At the DFT-r2SCAN level, Rh6SrGeAs3 (P-6m2) shows a modulus of rigidity (G) of 71.8 GPa, a Young's modulus E of 190 GPa, a transverse contraction ratio of 0.32, a crystal density of 9.59 g/cc, a bulk modulus B of 180 GPa and a universal anisotropy index A^U of 0.10.

At the DFT-r2SCAN level, AlPtNb (P63/mmc) shows a modulus of rigidity (G) of 57.7 GPa, a Young's modulus E of 158 GPa, a transverse contraction ratio of 0.37, a crystal density of 11 g/cc, a bulk modulus B of 196 GPa and a universal anisotropy index A^U of 0.83.

According to r2SCAN+U, Sr2ScWO6 (R-3) has a modulus of rigidity (G) of 48.4 GPa, a Young's modulus E of 132 GPa, a transverse contraction ratio of 0.37, a crystal density of 6.42 g/cc, a bulk modulus B of 165 GPa and a universal anisotropy index A^U of 3.3.

According to r2SCAN+U, Ni4Bi3LaO12 (P1) has a modulus of rigidity (G) of 64.3 GPa, a Young's modulus E of 167 GPa, a transverse contraction ratio of 0.30, a crystal density of 8.38 g/cc, a bulk modulus B of 131 GPa and a universal anisotropy index A^U of 0.39.

At the DFT-r2SCAN level, CsLuW2O8 (P-3m1) shows a modulus of rigidity (G) of 17 GPa and a Young's modulus E of 41 GPa.

According to DFT-r2SCAN, Al2K2O3F2 (C2/m) has a modulus of rigidity (G) of 23.9 GPa, a Young's modulus E of 61.0 GPa, a transverse contraction ratio of 0.28, a crystal density of 2.60 g/cc, a bulk modulus B of 45.2 GPa and a universal anisotropy index A^U of 1.1.

At the DFT-r2SCAN level, Zr4Rh3Ge (Pm) shows a modulus of rigidity (G) of 42.7 GPa, a Young's modulus E of 117 GPa, a transverse contraction ratio of 0.37, a crystal density of 8.36 g/cc, a bulk modulus B of 150 GPa and a universal anisotropy index A^U of 1.2.

At the DFT-r2SCAN level, PdMg11Ca (C2/m) shows a modulus of rigidity (G) of 20.4 GPa, a Young's modulus E of 52.7 GPa, a transverse contraction ratio of 0.29, a crystal density of 2.32 g/cc, a bulk modulus B of 42.2 GPa and a universal anisotropy index A^U of 0.73.

According to DFT-PBEsol, NbN (R-3m) has a modulus of rigidity (G) of 156 GPa and a Young's modulus E of 406 GPa. Experiment gives NbN (hexagonal epsilon-NbN, P63/mmc) a shear modulus of 200.5 GPa (ceramic, 300 K, ultrasonic interferometry). Experiment gives NbN (ε, hexagonal, P63/mmc) a Young's modulus of 480 GPa.

According to DFT-r2SCAN, InNaF4 (P31) has a modulus of rigidity (G) of 29.4 GPa, a Young's modulus E of 75.2 GPa, a transverse contraction ratio of 0.28, a crystal density of 4.54 g/cc, a bulk modulus B of 57.0 GPa and a universal anisotropy index A^U of 0.07.

At the r2SCAN+U level, Mn2P3O12 (R-3) shows a modulus of rigidity (G) of 48 GPa.

According to DFT-r2SCAN, Sn3Rh4La2Sb (P-4m2) has a modulus of rigidity (G) of 32.6 GPa, a Young's modulus E of 89.6 GPa, a transverse contraction ratio of 0.38, a crystal density of 8.87 g/cc, a bulk modulus B of 120 GPa and a universal anisotropy index A^U of 0.31.